{"compound": "NiCl₂(0001) on Ag₂BaS₂(0001)", "method": "r2SCAN+rVV10 with HSE06 band edges", "valence offset (film less substrate) [eV]": -2.51, "conduction offset (film less substrate) [eV]": -0.27}
{"compound": "Au2Ga2Al", "space_group": "P63/mmc", "method": "DFT-r2SCAN", "states at the Fermi level per eV per atom of its element (Au 5d)": 0.069, "states at the Fermi level per eV per atom of its element (Ga 4s)": 0.066, "states at the Fermi level per eV per atom of its element (Ga 4p)": 0.28, "states at the Fermi level per eV per atom of its element (Al 3p)": 0.26}
{"compound": "Sc₂Ni₄Ga₃", "space_group": "Cmce, orthorhombic", "system": "(011) facet, no spin", "method": "DFT-r2SCAN", "work function [eV]": 4.2}
{"compound": "zinc-blende CuI", "method": "r2SCAN+D3", "remark": "without LO-TO splitting", "top optical phonon [cm-1]": 138, "measured": "highest zone-centre phonon = 133.3 cm⁻¹ (zinc blende (gamma), single crystal, 10 K, first-order Raman scattering)"}
{"compound": "HgAu₇TcSb₇F₄₈", "space_group": "P1̄, triclinic", "method": "r2SCAN+rVV10", "remark": "the magnetic order is undecided", "largest atomic moment [μB]": 1.67, "magnetisation [T]": 0.04, "lead of parallel spins over the best other order [meV per magnetic atom]": 0.0}
{"compound": "Ia-3 AgSbF6(100) on Fm-3m SrSe(100)", "method": "r2SCAN+rVV10 with HSE06 band edges", "valence offset (film less substrate) [eV]": -2.86, "conduction offset (film less substrate) [eV]": -2.46}
{"compound": "amorphous Ga2O3", "system": "interstitial O, mean over sites", "method": "DFT-HSE06", "remark": "this method failed its lab check; a learned potential made the glass", "transition level above valence band (0/-2) [eV]": 2.27, "transition level below conduction band (0/-2) [eV]": 1.48, "transition level above valence band (+1/-2) [eV]": 2.02, "transition level below conduction band (+1/-2) [eV]": 1.73}
{"compound": "NdGa₃(BO₃)₄", "space_group": "R32, rhombohedral", "system": "N atom occupying an O lattice site, site 9e at 0.59 0 0.5, in the growth that favours it most", "method": "r2SCAN with HSE06 band edges", "remark": "further charges may be stable", "formation energy with Fermi level at valence band top (charge 0) [eV]": 2.63, "formation energy with Fermi level at valence band top (charge -1) [eV]": 4.98}